## Hf2TiGeO8 [C222]
G0W0+BSE results
lowest direct exciton binding energy: 0.988 eV
optical gap (lowest bright exciton): 4.451 eV
n at 589 nm including e–h interaction: 2.128

## monoclinic CCl3F3Pb [C2/m]
HSE06+BSE results
lowest direct exciton binding energy: 2.461 eV
optical gap (lowest bright exciton): 1.806 eV

## wolframite-type scandium tantalate [P2/c], [010] axis strained uniaxially by -1.2%
G0W0+BSE results
lowest direct exciton binding energy: 0.676 eV
n at 589 nm including e–h interaction: 2.201

## orthorhombic Hf3N2O3 [Cmcm]
HSE06+BSE results
lowest direct exciton binding energy: 0.471 eV
optical gap (lowest bright exciton): 4.246 eV
n at 589 nm including e–h interaction: 2.298

## UBi2O6 [P-3m1], +0.5% biaxial strain in the (0001) plane
HSE06+BSE results
remark: doubtful
lowest direct exciton binding energy: 0.314 eV
n at 589 nm including e–h interaction: 2.761

## rhombohedral perovskite potassium niobate
HSE06+BSE results
lowest direct exciton binding energy: 0.587 eV
optical gap (lowest bright exciton): 4.045 eV
n at 589 nm including e–h interaction: 2.361
lab value: KNbO3 (Amm2): refractive index = 2.21 (single crystal)

## monoclinic methane [C2/c]
HSE06+BSE results
lowest direct exciton binding energy: 1.860 eV
optical gap (lowest bright exciton): 7.502 eV
n at 589 nm including e–h interaction: 1.499

## orthorhombic strontium carbonate [Imm2]
HSE06+BSE results
lowest direct exciton binding energy: 2.830 eV
n at 589 nm including e–h interaction: 1.746
lab value: SrCO3 (Pnma): refractive index = 1.61 (at 589 nm)

## triclinic C8H14O4 [P1], at 2 GPa
HSE06+BSE results
lowest direct exciton binding energy: 3.796 eV
optical gap (lowest bright exciton): 5.928 eV
n at 589 nm including e–h interaction: 1.705

## MgO [P42/mnm]
HSE06+BSE results
lowest direct exciton binding energy: 0.622 eV
n at 589 nm including e–h interaction: 1.782
lab value: MgO (Fm-3m): refractive index = 1.73 (at 589 nm); MgO (rocksalt, Fm-3m): exciton binding energy = 145 meV

## triclinic H2GaCl5 [P1]
G0W0+BSE results
lowest direct exciton binding energy: 1.778 eV
optical gap (lowest bright exciton): 6.133 eV
n at 589 nm including e–h interaction: 1.686

## rhombohedral Sc3LaO6 [R3]
HSE06+BSE results
remark: doubtful
lowest direct exciton binding energy: 0.659 eV
optical gap (lowest bright exciton): 5.447 eV
n at 589 nm including e–h interaction: 2.177

## cubic CaHe2TiF6 [Fm-3m], lattice fixed to that of CaHe2ZrF6
HSE06+BSE results
lowest direct exciton binding energy: 3.844 eV
optical gap (lowest bright exciton): 4.233 eV
n at 589 nm including e–h interaction: 1.556

## monoclinic ZrSn2F8 [C2/m], (001) plane strained biaxially by +2.4%, remaining dimensions unchanged
HSE06+BSE results
lowest direct exciton binding energy: 1.069 eV
optical gap (lowest bright exciton): 4.471 eV
n at 589 nm including e–h interaction: 1.866

## NaCdPO4 [I-4], +1.5% biaxial strain in the (100) plane
HSE06+BSE results
lowest direct exciton binding energy: 1.214 eV
optical gap (lowest bright exciton): 4.435 eV
n at 589 nm including e–h interaction: 1.668

## tetragonal strontium bromide [P4_2/mnm], lattice fixed to that of CaBr2
HSE06+BSE results
lowest direct exciton binding energy: 1.000 eV
n at 589 nm including e–h interaction: 1.929

## rhombohedral Zn2KBO3Cl2 [R32], under biaxial strain of +1.5% in the (0001) plane
HSE06+BSE results
lowest direct exciton binding energy: 1.111 eV
optical gap (lowest bright exciton): 4.808 eV
n at 589 nm including e–h interaction: 1.678

## Sr2LuBiO6 [C2/m]
HSE06+BSE results
remark: doubtful
lowest direct exciton binding energy: 0.698 eV
n at 589 nm including e–h interaction: 2.199

## monoclinic GeSi5(001) [P2/c], 4.1 Å film with H-terminated surfaces
HSE06+BSE results
lowest direct exciton binding energy: 0.909 eV
optical gap (lowest bright exciton): 2.885 eV

## rhombohedral AuRbICl [R3m]
G0W0+BSE results
lowest direct exciton binding energy: 2.287 eV
optical gap (lowest bright exciton): 5.631 eV
n at 589 nm including e–h interaction: 1.649

## ilmenite lithium niobate, [1-100] axis strained uniaxially by +0.75%
G0W0+BSE results
lowest direct exciton binding energy: 0.992 eV
optical gap (lowest bright exciton): 5.409 eV
n at 589 nm including e–h interaction: 2.104
lab value: unstrained LiNbO3 (R3c): refractive index = 2.21 (at 1550 nm)

## C2H18CdN2O12S2 [P-1]
HSE06+BSE results
lowest direct exciton binding energy: 1.446 eV
optical gap (lowest bright exciton): 5.577 eV
n at 589 nm including e–h interaction: 1.611

## tetragonal hydrogen [I4/mmm], at 2 GPa
HSE06+BSE results
lowest direct exciton binding energy: 2.421 eV
optical gap (lowest bright exciton): 7.971 eV
n at 589 nm including e–h interaction: 1.521
lab value: H2 (P63/mmc) at ambient pressure: refractive index = 1.13 (at 514 nm, 4.4 K)

## BaSrF4 [P4/mmm]
HSE06+BSE results
lowest direct exciton binding energy: 1.333 eV
optical gap (lowest bright exciton): 7.526 eV
n at 589 nm including e–h interaction: 1.592

## tetragonal TiCa4Ba2O8 [I4/mmm], lattice fixed to that of Ba2Sr4TiO8
HSE06+BSE results
lowest direct exciton binding energy: 1.108 eV
reflectance R at λ = 589 nm: 11.78 %
real refractive index (589 nm): 2.046

## tetragonal aluminum tantalate [I4_1/a]
G0W0+BSE results
lowest direct exciton binding energy: 0.593 eV
optical gap (lowest bright exciton): 4.864 eV
n at 589 nm including e–h interaction: 2.251